DFT results

HSE12s predicts that SrMgBeN2 (I4mm) has a theoretical Eg of 1.1 eV.

r2SCAN+rVV10 predicts that C20H14ClNO4 (P-1) has a theoretical Eg of 2.7 eV.

HSE06 predicts that chrysoberyl-type BeCr₂O₄ has a theoretical Eg of 4.6 eV.

HSE06 gives scandium iron aluminum carbide (Sc₂FeAlC) (P4/mmm, No. 123) (at a pressure of 9 GPa) a theoretical Eg of 0.0 eV.

HSE06 predicts that Cd2AsI (Pmn21) has a theoretical Eg of 0.5 eV.

r2SCAN predicts that ZrCoNiAl intermetallic (F4̄3m, No. 216) has a theoretical Eg of 0.0 eV.

r2SCAN gives ScPt₂Zn intermetallic (I4/mmm, No. 139) a theoretical Eg of 0.0 eV.

HISS predicts that lutetium scandium zinc nitride (LuSc₂ZnN) (P4/mmm, No. 123) has a theoretical Eg of 0.0 eV.

PBEsol gives the (010) surface of RbInP (C2/m) (4.2 Å film) a theoretical Eg of 0.4 eV.

HSE06 gives francium potassium sodium antimonide (FrKNaSb) (P3̄m1, No. 164) a theoretical Eg of 0.7 eV.

r2SCAN+rVV10 gives lanthanum tantalum sulfide (LaTaS₄) (I4₁/amd, No. 141) a theoretical Eg of 1.9 eV.

HSE06 predicts that IrOsSbTeSeS (Pc) has a theoretical Eg of 0.8 eV.

r2SCAN+D3(BJ)-ATM predicts that H₈NC₃Cl (P2₁/c, No. 14) (uniaxial [010] strain of +1.2%) has a theoretical Eg of 6.1 eV.

HSE06+D3(BJ) predicts that HfTiSe₂Te₂ (P2/m, No. 10) (uniaxial [010] strain of +2%) has a theoretical Eg of 0.0 eV.

HSE06 gives RbCsSc2S4 (P-6m2) a theoretical Eg of 2.8 eV.

r2SCAN+U gives AlVO3 (P1) a theoretical Eg of 0.7 eV.

LDA predicts that rock-salt CaO (Fm3̄m, No. 225) (uniaxial [110] strain of -1.5%) has a theoretical Eg of 3.4 eV. Experiment gives unstrained CaO (Fm-3m) a band gap of 6.9 eV (direct, from optical data).

HSE03+SOC gives the (010) surface of CsRbIn2O2 (Cm) (5.3 Å film) (remark: doubtful: the cells may differ in a second way, such as a distortion that only some of them made, so their differences needn't come from the stated change) a theoretical Eg of 1.0 eV.

HSE06 predicts that cesium gold plutonium selenide (CsAuPuSe₃) (Cmcm, No. 63) has a theoretical Eg of 0.6 eV.

HSE06 predicts that Ca₄N₂ClI (P6̄m2, No. 187) (uniaxially strained by -3% along [112̄0], zero transverse strain) has a theoretical Eg of 3.2 eV.

HSEsol gives copper selenide (Cu₃Se₂) (R32, No. 155) a theoretical Eg of 0.0 eV.

HSE06 predicts that potassium scandium plutonium oxide (K₄ScPu₃O₈) (R3̄m, No. 166) has a theoretical Eg of 1.9 eV.

r2SCAN+rVV10 predicts that RbNaAl2Cl8 (R-3) has a theoretical Eg of 6.2 eV.

HSE06 gives SnS (Cmc21) (at 2 GPa) a theoretical Eg of 1.0 eV. Measurements on SnS (orthorhombic distorted rocksalt) at ambient pressure find a band gap of 1.1 eV.

HSE06 predicts that C₅H₁₄AsF₃O₂P₂ (P1̄, No. 2) has a theoretical Eg of 6.6 eV.

r2SCAN gives half-Heusler TiCoSb (under biaxial strain of +0.8% in the (001) plane) a theoretical Eg of 1.1 eV.

PBEsol gives orthorhombic BaVS₃ a theoretical Eg of 0.0 eV.

B3PW91 predicts that wurtzite CdS (uniaxial [0001] strain of -2%) has a theoretical Eg of 2.5 eV. Experimentally, unstrained CdS (P63mc) has a band gap of 2.5 eV (298 K).

r2SCAN predicts that Zr6RhP2 (P-62m) has a theoretical Eg of 0.0 eV.

HSE06 predicts that CuGaSeTe (I2₁2₁2₁, No. 24) has a theoretical Eg of 1.2 eV. Experiment gives CuGaSeTe (I-42d) a band gap of 1.5 eV (film, optical transmittance and reflectance).

HISS+SOC gives SnPd₂Cu intermetallic (Fm3̄m, No. 225) a theoretical Eg of 0.0 eV.

HSE06 gives Ga₂Br₂Cl (P1̄, No. 2) a theoretical Eg of 2.4 eV.